Computed values

## Cu-Au-Zn compound Cu4AuZn8 [I4/mmm, #139]
r2SCAN results
states at Fermi level with spin-orbit coupling: 0.18 per eV per atom

## L12 scandium trialuminide
r2SCAN results
mean linear thermal expansion (100 K): 5.5 ppm/K
mean linear thermal expansion (200 K): 10.6 ppm/K
mean linear thermal expansion (300 K): 12.3 ppm/K
mean linear thermal expansion (400 K): 13.0 ppm/K
mean linear thermal expansion (500 K): 13.3 ppm/K
mean linear thermal expansion (700 K): 13.7 ppm/K
lab value: linear thermal expansion coefficient = 16 10⁻⁶/K (polycrystal, 298 to 1173 K, push-rod dilatometry)

## BaNi2P2 [I4/mmm], at 1.5 GPa
r2SCAN results
lowest optical phonon at the zone centre (negative if imaginary): 101.4 cm⁻¹

## SnS [P3m1], -0.75% biaxial strain in the (0001) plane
LDA results
calculated smallest direct gap: 1.220 eV
lab value: unstrained SnS (orthorhombic, Pnma): smallest direct gap = 1.3 eV (bulk)